DFT results

Compound, Symmetry, System, Functional, Volume [Å³ per atom], experiment
Mg2ZrTi, P4mm, -, r²SCAN, 21.3, -
tetragonal Ag4O5Te, #87, -, PBEsol, 13.4, -
tetragonal HgLi2Se4Si, #121, -, r2SCAN+rVV10, 23.6, -
trigonal MgS, #156, -, HSE06, 22.6, MgS (Fm-3m): volume = 17.61 Å³/atom (diffraction)
tetragonal AgBiFLa, #129, -, PBEsol, 21.4, -
tetragonal Ca2H4Pt, #139, -, r²SCAN, 12.1, -
rhombohedral ordered Sn0.5Ge0.25Si0.25, #160, +1.5% equibiaxial strain in (0001), GFN1-xTB (tight binding), 28.3, -
MgZnSSe, P4/mmm, -, HSE06, 18.3, -
triclinic CsS4Te2, #1, -, r²SCAN, 34.6, -
tetragonal AgCu2PSe4, #111, -, HSE06, 30.6, -
tetragonal Hf6NiPtRh8, #139, -, PBEsol, 15.8, -
monoclinic Se4Sn3, #12, -, r²SCAN, 28.0, -